DFT results

ZrGe3 (Cmcm) by DFT-r2SCAN -> energy of formation -0.37 eV per atom
CdMg₅Te₆ (Cm) by DFT-PBEsol -> energy of formation -0.75 eV per atom
Ca₂MgSe₃ (Immm) by DFT-r2SCAN -> energy of formation -2.00 eV per atom
Mg₃In₁₃ (Amm2) by DFT-r2SCAN -> energy of formation -0.04 eV per atom
Nd₆TbSe₈ (Fm3̄m) by DFT-r2SCAN -> energy of formation -2.16 eV per atom
NbMoGe₂Si₂ (Amm2) by rev-vdW-DF2 -> energy of formation -0.23 eV per atom
Tl₃Pu₂Br₈ (C2/m) by r²SCAN+U -> energy of formation -1.49 eV per atom
Eu₂PdGe (Amm2) by DFT-r2SCAN -> energy of formation -0.74 eV per atom
MgFe₂O₃ (Immm) by r²SCAN+rVV10 (remark: doubtful: the run may have ended in a false, metastable or unconverged electronic or spin state) -> energy of formation -1.84 eV per atom
TaMo₃ (Immm) by DFT-HSE06 -> energy of formation -0.14 eV per atom
YTiNbIr₂ (I4̄m2) by DFT-PBEsol -> energy of formation -0.67 eV per atom
SrTa₂O₆ (Pnma) by DFT-HSE06 -> energy of formation -3.13 eV per atom
MgZrO₃ (R3̄) by r²SCANh -> energy of formation -3.39 eV per atom
InGaSn₂ (P4/mmm) by DFT-r2SCAN -> energy of formation 0.18 eV per atom
Cs₂Na₂HfTe₄ (C222) by MS2 (remark: doubtful: it includes the strain energy of another functional's geometry) -> energy of formation -1.02 eV per atom
La₃Co₃In (Cmcm) by DFT-r2SCAN -> energy of formation -0.10 eV per atom
BaAu₂Ge₂ (I4/mmm) by DFT-r2SCAN -> energy of formation -0.52 eV per atom
Y₄Zr₂In₃N₃ (C2/c) by DFT-r2SCAN -> energy of formation -1.22 eV per atom
GdTe3 (Cmcm) by r²SCAN+rVV10 -> energy of formation -1.09 eV per atom [lab value: formation enthalpy -385.9 kJ/mol (298 K, EMF of concentration cells against a GdTe electrode)]
ErYSe₂ (P4/mmm) by DFT-r2SCAN -> energy of formation -1.98 eV per atom
CsTl₂LaI₆ (R3) by r²SCAN+rVV10 -> energy of formation -1.30 eV per atom
Ta3MoW2C3 (P3m1) by DFT-r2SCAN -> energy of formation -0.41 eV per atom
CaAu₂Zn₂ (P4/nmm) by DFT-r2SCAN -> energy of formation -0.52 eV per atom
TaNbAu₆Zn₄ (P4/mmm), 1 + 1 superlattice by DFT-r2SCAN -> energy of formation -0.19 eV per atom